When Y2Cu4Ga3Ge (P-4m2, tetragonal) is calculated with r2SCAN, the mean Bader basin volume (Y) is 15.9 Å³, the mean Bader basin volume (Cu) is 16.1 Å³, the mean Bader basin volume (Ga) is 17.5 Å³ and the mean Bader basin volume (Ge) is 19.3 Å³.
When Sc6PtAl3 (P2_1/m, monoclinic) is calculated with r2SCAN, the states at Fermi level with spin-orbit coupling is 0.78 per eV per atom and the cohesive energy with spin-orbit coupling is 4.55 eV/atom.
We ran HSE06 on Au4MnTe4 (I-42m) and found that its formation energy is -0.16 eV/atom.
When Ni3Co2 (C2/c) is calculated with PBEsol, the volume is 10.4 Å³/atom.
When Li3Ca2YbPb3 (P-6m2, hexagonal) is calculated with r2SCAN, the states at the Fermi level per eV per atom of its element (Ca 3d) is 0.20, the states at the Fermi level per eV per atom of its element (Yb 5d) is 0.23, the states at the Fermi level per eV per atom of its element (Yb 4f) is 3.23, the states at the Fermi level per eV per atom of its element (Pb 6s) is 0.007 and the states at the Fermi level per eV per atom of its element (Pb 6p) is 0.41.
We ran r2SCAN on K4Au7Ge2 (R-3m, rhombohedral) and found that its shear modulus is 13.0 GPa, its Young's modulus is 35.7 GPa, its Poisson ratio is 0.37, its density is 8.14 g/cm³, its hydrostatic bulk modulus is 45.8 GPa and its universal anisotropy index is 1.2.
As measured, Er2Si2O7 (P21/c) has a Young's modulus of 144 GPa (polycrystal, nanoindentation). When D-type Er2Si2O7 is calculated with r2SCAN, the shear modulus is 71 GPa and the Young's modulus is 185 GPa.
When Hf(SO4)2 (Pnma) is calculated with r2SCAN, the isochoric specific heat at 298 K is 0.464 J/(g K).